{"formula": "erbium phosphate", "sg": "I4_1/amd", "case": "magnesium-for-erbium substitution, growth conditions most conducive to defect formation", "xc": "r²SCAN with HSE06 band edges", "remark": "further charges may be stable", "formation energy at the VBM for charge state 0 [eV]": 2.09, "formation energy at the VBM for charge state -1 [eV]": 3.41}
{"formula": "zinc hydride", "sg": "P4_2/mnm", "case": "temperature: 300, bands: hse06, carriers: electrons, doping: 19", "xc": "phonons at Γ and the response to a field (r²SCAN)", "static permittivity entered in the AMSET transport calculation": 27.4, "effective polar phonon energy [meV]": 101}
{"formula": "BaPd5Au7", "sg": "Imm2", "xc": "r²SCAN", "intensity reflection coefficient at 450 nm [%]": 47, "intensity reflection coefficient at 550 nm [%]": 50, "intensity reflection coefficient at 633 nm [%]": 55, "intensity reflection coefficient at 650 nm [%]": 56}
{"formula": "B substituting for Si at the TiN(111)/4H-SiC(0001) interface", "case": "at a coverage of 3.05 × 10¹⁴ atoms cm⁻²", "xc": "r²SCAN", "remark": "an idealized interface; this method failed its lab check on Si and Ge", "substitutional site energy on the Si site in the interior of 4H-SiC, relative to the main interface site [eV]": 0.42, "energy difference between the impurity on an Si site in the fifth atomic layer of 4H-SiC and at the main interface site, E_layer 5 − E_interface [eV]": 0.34, "energy relative to the main interface site for a dopant substituting for Si in the 3rd atomic layer of 4H-SiC [eV]": 0.28, "E(Si site, 1st atomic layer of 4H-SiC) − E(main interface site) [eV]": 0.00}
{"formula": "LaNiSi", "sg": "P6_3/mmc", "xc": "r²SCAN", "real permittivity ε′ at 633 nm": -0.05, "imaginary part of the dielectric constant at a wavelength of 633 nm": 12}
{"formula": "Bi2O6SrZr", "sg": "R3", "case": "n-type conduction", "xc": "HSE06+SOC", "Seebeck coefficient S at T = 600 K and doping concentration 1e+18 cm⁻³ [μV/K]": -673, "Seebeck coefficient S at T = 600 K and doping concentration 1e+19 cm⁻³ [μV/K]": -475, "Seebeck coefficient S at T = 600 K and doping concentration 1e+20 cm⁻³ [μV/K]": -279, "Seebeck coefficient S at T = 600 K and doping concentration 1e+21 cm⁻³ [μV/K]": -101}
{"formula": "tetraarsenic triselenide", "sg": "R-3m", "case": "n-type conduction", "xc": "r²SCAN+SOC", "remark": "The undoped crystal's own electrons and holes change the coefficient by 10 μV/K or more up to 10¹⁹ per cm³ at 300 K, up to 10²⁰ at 600 K and up to 10²⁰ at 900 K, and the second set's often at heavier doping and lower temperature too. Those values hang on the gap, and on giving electrons and holes the same relaxation time. r2SCAN usually makes a gap too narrow. HSE06 gives these bands a gap of 0.14 eV", "largest ratio of power factor to scattering time at 300 K [×10¹⁰ W/(m K² s)]": 31, "largest ratio of power factor to scattering time at 600 K [×10¹⁰ W/(m K² s)]": 70, "largest ratio of power factor to scattering time at 900 K [×10¹⁰ W/(m K² s)]": 100}
{"formula": "CaBi2SnO8", "sg": "Cmmm", "case": "at 600 K", "xc": "r²SCAN", "phononic part of the thermal conductivity for heat flow along the crystallographic a axis [W/m·K]": 5.9, "lattice thermal conductivity along [010] [W/m·K]": 3.9, "lattice thermal conductivity κl in the c direction [W/m·K]": 6.7}
{"formula": "Zr2Se3Te", "sg": "Cm", "case": "sheet, 1 layer", "xc": "HSE06+D3", "surface EA [eV]": 4.96}
{"formula": "CsIrSe2", "sg": "R-3m", "xc": "PBEsol", "volume per atom [Å^3/atom]": 24.6}
{"formula": "IrPd8Pt2", "sg": "C2/m", "xc": "r²SCAN+SOC", "magnetocrystalline anisotropy constant [MJ/m³]": 5.08, "magnetocrystalline energy [meV per magnetic atom]": 5.2, "μ₀H_K [T]": 44, "dimensionless magnetic hardness (κ)": 8.63, "upper limit of the energy product [kJ/m³]": 17, "net spin magnetization [T]": 0.29}
{"formula": "Br4ClILa2", "sg": "Amm2", "xc": "HISS", "B0 [GPa]": 10}
{"formula": "MgPt2Ti", "sg": "Pmmn", "xc": "r²SCAN", "volumetric mass density [g/cm3]": 12.40, "formation energy with respect to competing phases [meV per atom]": 32, "energy of cohesion [eV/atom]": 5.38, "electronic density of states at the Fermi level N(EF) [per eV per atom]": 0.43}
{"formula": "lacunar spinel GaV4Se8", "sg": "F-43m", "experimental value": "band gap = 0.17 eV (cubic lacunar spinel, single crystal, 300 K, infrared reflectivity)", "xc": "HSE06+D3", "calculated Eg [eV]": 0.72}
{"formula": "BiInMoO6", "sg": "P-31c", "xc": "HSE06", "calculated minimum direct band gap [eV]": 1.98, "calculated SOC-corrected band gap [eV]": 1.53, "calculated spin-orbit-corrected direct band-gap energy [eV]": 1.90}
{"formula": "Cu2SiSe3", "sg": "Cc", "xc": "ensemble Monte Carlo (on r²SCAN's valleys corrected by HSE06)", "remark": "with imaginary phonons left out", "transient electron drift velocity averaged over the initial 50 nm at 20 kV/cm [10⁷ cm/s]": 1.64, "electron vd (20 kV/cm) [10⁷ cm/s]": 1.212}